How well do first-principles methods describe cementite (Fe3C)?

Formation energy. Calculations give 0.242 eV/atom with PBE0, 0.098 eV/atom with BEEF-vdW, 0.021 eV/atom with DFT-LDA, 0.242 eV/atom with r²SCAN0, 0.143 eV/atom with r²SCAN+D4, -0.033 eV/atom with GGA-PBEsol, 0.222 eV/atom with HSE, 0.141 eV/atom with BLYP, 0.157 eV/atom with r²SCAN, 0.215 eV/atom with HSE06+D3, 0.049 eV/atom with GGA-PBE, 0.118 eV/atom with r²SCAN+rVV10, 0.198 eV/atom with vdW-DF2 and 0.024 eV/atom with PET-OMat-S (machine-learned potential). Measurements give 25.1 kJ/mol, or 0.065 eV/atom (formation enthalpy, 298 K), 21 kJ/mol, or 0.0544 eV/atom (formation enthalpy, cementite) and 25.02 kJ/mol, or 0.06483 eV/atom (formation enthalpy, 298 K).

Shear modulus. Calculations give 64.1 GPa with rVV10, 86.8 GPa with revPBE+D3 and 75.3 GPa with optB86b-vdW. In the lab it is 74 GPa (laser ultrasonics at room temperature).

Net moment. Calculations give 1.725 μB/atom with r²SCAN+rVV10, 2.025 μB/atom with B3LYP, 1.745 μB/atom with r²SCAN, 1.433 μB/atom with BLYP, 2.025 μB/atom with r²SCANh, 1.308 μB/atom with vdW-DF-cx, 1.35 μB/atom with revPBE+D3, 1.729 μB/atom with rSCAN, 1.38 μB/atom with GGA-PBE, 1.205 μB/atom with AM05, 1.412 μB/atom with DFT-LDA, 2.103 μB/atom with HSE, 2.05 μB/atom with PBE0 and 1.5 μB/atom with BEEF-vdW. Measurements give 1.2 μB (saturation moment per atom, cementite, 291 K, average per Fe atom at 18 C).

Bulk modulus. Calculations give 227 GPa with PBEsol, Reuss's bound at 300 K, on the crystal relaxed again in that, 226 GPa with revPBE+D3, 204 GPa with rVV10 and 219 GPa with optB86b-vdW. In the lab it is 179.4 GPa (cementite, 300 K, ferromagnetic state, isothermal, diamond anvil XRD).

Volume. Calculations give 9.451 Å³/atom with GGA-PBE, 9.62 Å³/atom with r²SCAN, 9.431 Å³/atom with PET-OMat-S (machine-learned potential), 8.4 Å³/atom with DFT-LDA, 9.25 Å³/atom with optB86b-vdW, 9.53 Å³/atom with r²SCAN+D4, 10.18 Å³/atom with HSE, 9.01 Å³/atom with GGA-PBEsol, 9.16 Å³/atom with revPBE+D3, 9.26 Å³/atom with rev-vdW-DF2, 10.08 Å³/atom with PBE0, 9.43 Å³/atom with PET-OMat (a learned potential that was trained on PBE), at its own relaxed structure and not DFT's, 9.19 Å³/atom with PBE+D3 and 9.42 Å³/atom with optB88-vdW. Measurements give 9.67 Å³/atom (100 K, diffraction), 9.70 Å³/atom (320 K, diffraction) and 9.68 Å³/atom (220 K, diffraction).

Young's modulus. Calculations give 203 GPa with optB86b-vdW, 231 GPa with revPBE+D3 and 174 GPa with rVV10. Measurements give 191 GPa (polycrystal, 295 K, piezoelectric composite-bar resonance).